Computed values

compound, space group, system, method, remark, result, observed
BaCuSF, P4/nmm, -, RPBE, -, calculated band gap 1.7 eV, band gap = 3.2 eV (optical measurement)
C8H10ClN3O, P-1, at a pressure of 1.5 GPa, r2SCAN+D3(BJ), without LO-TO splitting, highest zone-center phonon 3584 cm⁻¹, -
MnSbO4, Cmmm, -, r2SCAN+U+rVV10 shifted to the HSE06 gap, -, onset of direct absorption at 1 per μm 3.45 eV; calculated onset above band gap 0.08 eV; direct absorption at 589 nm 0.00 per μm; efficiency of an ideal solar cell 0.5 μm thick by direct absorption 1.4 %, -
CoGaGe(100) slab, P4/nmm, d_slab = 11.8 Å, PBEsol+DMFT, -, calculated band gap 0.0 eV, -
ordered Hf0.25Zr0.25Ti0.5N, Cmmm, -, DFT (PBEsol), -, density of states within about 0.2 eV of the Fermi level 0.413 states/eV per atom; shear modulus (Hill average) 179.4 GPa; Young's modulus (Hill average) 443.7 GPa; Poisson's ratio (Hill average) 0.236; longitudinal speed of sound in a polycrystal 7.931 km/s; transverse speed of sound in a polycrystal 4.660 km/s, -
ReTe2, P-1, -, r2SCAN+rVV10, without LO-TO splitting, highest zone-center phonon 249 cm⁻¹, -
wurtzite GaN, -, Sb_Ga defect, r2SCAN with HSE06 band edges, further charges may be stable, unpaired electrons (charge +2) 0.00; unpaired electrons (charge +1) 1; unpaired electrons (charge 0) 0.00, -
Ag4ZnGa, Pnma, -, DFT (r2SCAN), -, resistivity times mean free path along worst axis 15.2 ×10⁻¹⁶ Ω m², -